Crystal & Symmetry & System & Method & Remark & Result & measured \\
\hline
AgNNi3 & #221 & - & r²SCAN & - & largest atomic moment 0.37 μB; magnetisation 0.26 T; size of the spin polarisation at Fermi level 54 %; lead of parallel spins over the best other order 13 meV per magnetic atom & - \\
L12 PdAu$_3$ & Pm$\bar{3}$m, no. 221 & - & GGA-PBEsol & - & bulk modulus 181 GPa & - \\
AlCrV2O6 & R3 & double counting: following, kelvin: 600 & PBEsol+DMFT at 600 K, paramagnetic & - & gap of the paramagnet by DMFT 0.8 eV; paramagnet's largest lasting local moment along one axis by DMFT 2.9 μB; largest instantaneous local moment along one axis by DMFT 3.05 μB & - \\
MgGeN$_2$ & R$\bar{3}$m, no. 166 & +3% equibiaxial strain in (0001), other strain components zero & PW91 & - & mean electron mass 0.40 m_e & - \\
Cs2CdPb4 & Imm2 & - & r2SCAN+rVV10 & - & energy of formation -0.2 eV/atom & - \\
LuYTaVO$_8$ & P2, no. 3 & - & r²SCAN & - & density 7.41 g/cm³; energy above competing phases 53 meV/atom; cohesive energy 7.01 eV/atom & - \\
Ge–Ge complex in GaN & - & - & VASP (PBE+U) & - & level above the valence edge 1.105 eV; DLTS peak temperature 693 K; luminescence energy 1.89 eV; radiative electron capture coefficient 1.74 10⁻¹³ cm³/s & - \\
TiTaCu2 & Pmmm & - & r²SCAN & - & lowest optical phonon at the zone centre (negative if imaginary) 116.5 cm⁻¹ & - \\
strontium zirconium tin oxide (Sr$_2$ZrSnO$_6$) & C2/m, no. 12 & - & optB86b-vdW & doubtful: it includes the strain energy of another functional's geometry & energy of mixing from SrSnO3 and SrZrO3 in the Imma structure -17.35 meV/atom & - \\
GeSn3O8 & R3m & - & MACE-MPA-0 (machine-learned potential) & - & energy of formation -1.4 eV/atom & - \\
LaPO$_4$ & I4$_1$/a, no. 88 & - & r²SCAN & - & net moment 0.0 μB/atom & - \\
zirconium platinum germanide (ZrPtGe) & F$\bar{4}$3m, no. 216 & biaxial ε$_∥$ = -2%, (111) plane & GW (G0W0 from PBE) & - & theoretical smallest direct gap 2.301 eV & - \\
rhodium fluoride (RhF$_3$) & R$\bar{3}$c, no. 167 & (11$\bar{2}$0)-oriented surface, 7.3 Å thick film & GGA-PBEsol & - & work function 6.9 eV & - \\
Li$_2$AuIn intermetallic & F$\bar{4}$3m, no. 216 & - & GGA-PBEsol & - & density 8.125 g/cm³; mean distance to the nearest neighbour 2.786 Å; lattice constant a 6.433 Å; mean distance from the In site to its 8 nearest neighbours 2.786 Å & a = 6.466 Å (diffraction) \\
rhombohedral LaOF & R-3m & - & GGA-PBEsol & - & bulk modulus 120 GPa & - \\
Gd$_2$Mg$_3$Au$_5$ intermetallic & I4/m, no. 87 & - & GGA-PBE & - & net moment 1.4 μB/atom & - \\
ZnSiN$_2$ & R$\bar{3}$m, no. 166 & - & GGA-PBE & - & theoretical smallest direct gap 2.705 eV & - \\
Mg$_3$SiS$_4$Br$_2$ & I4$_1$/amd, no. 141 & - & r²SCAN & - & energy of formation -1.3 eV/atom & - \\
L10 AuCu & - & - & GGA-PBEsol & - & elastic constant C33 176.1 GPa; elastic constant C44 79.59 GPa; Poisson's ratio (Hill average) 0.409; longitudinal speed of sound in a polycrystal 3.760 km/s; transverse speed of sound in a polycrystal 1.473 km/s; elastic Debye temperature 205.2 K & - \\
beta-Sn & I4$_1$/amd, no. 141 & biaxial ε$_∥$ = +1.6%, (001) plane & GGA-PBEsol & doubtful & energy relative to the unstrained cell 3.106 meV/atom & - \\
CaPtBi & F-43m & - & PBEsol with the coupling to phonons & - & Sommerfeld coefficient γ 6.82 mJ/(mol K²) & - \\
Cs2InAlCl6 & Fm-3m & - & HSE06 & - & theoretical least direct gap 3.98 eV & - \\
aluminum nitride (AlN) & - & uniaxial strain ε = +2.4% along [1$\bar{1}$00] & PBEsol on HSE06 bands + SOC & - & electron mobility at 300 K (mean over directions) 777.2 cm²/(V s); electron mobility at 300 K (along the stress) 937.3 cm²/(V s); electron mobility at 300 K (across the stress, on average) 697.2 cm²/(V s); hole mobility at 300 K (mean over directions) 74.78 cm²/(V s); hole mobility at 300 K (along the stress) 35.62 cm²/(V s); hole mobility at 300 K (across the stress, on average) 94.35 cm²/(V s) & unstrained AlN (P63mc): electron mobility = 426 cm²/(V s); unstrained AlN (wurtzite, P63mc): hole mobility = 14 cm²/(V s) (300 K, intrinsic) \\
AgAuTe2Se2 & P2/c & - & r²SCAN & - & net moment 0.0 μB/atom & - \\